Computed values

* ThGeS in I4/mmm: r2SCAN computed band gap Eg 0.0 eV
* WS2–25% MoS2 solid solution with 10^17.5 cm⁻³ Nb doping, grown at 1025 °C (anion share 1): VASP (PBEsol with hybrid band edges) log10 hole carrier concentration (cm-3) 16.66, acceptor ionization energy 0.184 eV, supersaturation Δμ -1.38 eV
* Sc3Be2Si2As in P-6m2: r2SCAN+rVV10 mass density 3.57 g cm⁻³, energy relative to the most stable decomposition products 86 meV per atom, cohesive energy Ec 4.94 eV per atom, DOS(EF) 0.39 per eV per atom
* Zn3S2Se in P3m1, -1.2% biaxial strain in the (11-20) plane: PBE static dielectric constant κ 10
* Li2GeTeO6 in R3: r2SCANh average volume per atom 10 Å³ per atom
* ZnFeO2 in Pna2_1: PBE+U mass density 5.03 g cm⁻³
* Al4SiO8 in C2/m: RPBE hole effective mass mh* harmonically averaged over directions 4.934 m_0
* Cs2TlAsI6 in R-3: r2SCAN+rVV10, averaged at 300 K mean hole effective mass mh* 0.11 m_0
* LiPtH2 in P4/mmm, element: H: r2SCAN, harmonic frequency of the lowest-lying optic mode at the Brillouin-zone centre (r²SCAN, imaginary taken as negative) 230 cm^-1, highest Γ-point phonon frequency without LO-TO splitting (r2SCAN) 1573 cm^-1, lowest r2SCAN phonon frequency at zone-boundary points q = G/2 (negative if imaginary) 62 cm^-1, wavenumber of the largest imaginary mode at the r²SCAN level (written as negative, 0 if absent) 0 cm^-1, ω_max (r2SCAN) 1828 cm^-1, average phonon frequency ⟨ω⟩ calculated with r2SCAN 560 cm^-1
* OsReO4 in C2/m: r2SCAN E_f -1.3 eV per atom
* CrVO3 in R-3: PBE mass density 5.08 g cm⁻³, cohesive energy Ec 5.89 eV per atom, DOS(EF) 0.39 per eV per atom
* pyrite TiO2: r2SCAN computed band gap Eg 1.8 eV [experiment: TiO2 (I41/amd): band gap 3.4 eV]
* CsH in P6_3/mmc: r2SCAN+rVV10 average volume per atom 38 Å³ per atom [experiment: CsH (Fm-3m): volume 32.40 Å³/atom (diffraction)]
* TeO3 in R-3c: a calculation of effective masses (r2SCAN on HSE06's structure, without spin-orbit coupling) average hole effective mass (r2SCAN) 3.61 m_0, electron DOS mass 0.58 m_0, minimum directional electron effective mass 0.46 m_0, effective electron mass mn* in the direction of largest mass 0.68 m_0, valence-band DOS effective mass 9.33 m_0, effective hole mass mh* along the direction of smallest mass 2.58 m_0
* wurtzite ZnO in P6_3mc, -1.5% biaxial strain in the (0001) plane: PET-MAD-S 1.6 (machine-learned potential) average volume per atom 12 Å³ per atom [experiment: unstrained ZnO (P63mc): volume 11.90 Å³/atom (293 K, diffraction)]
* AuScS2 in P6_3/mmc, temperature: 300: Boltzmann equation in r2SCAN+rVV10 r²SCAN+rVV10 κl,avg at T = 300 K 6.60 W/(m·K)
* ZrV2S4 in C2/m: r2SCAN+D4 average potential for lithium uptake down to 0.05 V 0.93 V, lithium storage capacity with a lower cutoff voltage of 0.05 V 667 mAh/g, volumetric change when discharged against lithium to a 0.05 V cut-off 79 %
* Heusler ScPd2Al: LDA (remark: without LO-TO splitting) highest optical phonon frequency at Γ 277 cm^-1
* TlBiTe2 in R-3m: derived from perturbation theory for the dielectric response (r2SCAN) largest principal refractive index 4.92, mean Born effective charge Z* of bismuth 6.94 e
* Lu3InO6 in R3: r2SCAN mass density 9.11 g cm⁻³, energy relative to the most stable decomposition products 51 meV per atom, cohesive energy Ec 6.55 eV per atom
* MgMnO2(OH)2 in Fdd2: PBE mass density 3.80 g cm⁻³, energy relative to the most stable decomposition products 34 meV per atom, cohesive energy Ec 4.50 eV per atom
* MnNbBr6 in R-3, double counting: following, kelvin: 600: PBEsol+DMFT at 600 K magnetic-ion share of the DOS at whichever edge of that gap has the smaller share 0.0 %
* B3 BeS: PBEsol average volume per atom 14 Å³ per atom
* alpha-LiFeO2-type LiInO2(110) surface, 7.7 Å film: HSE06@PBE VBM depth below vacuum 6.4 eV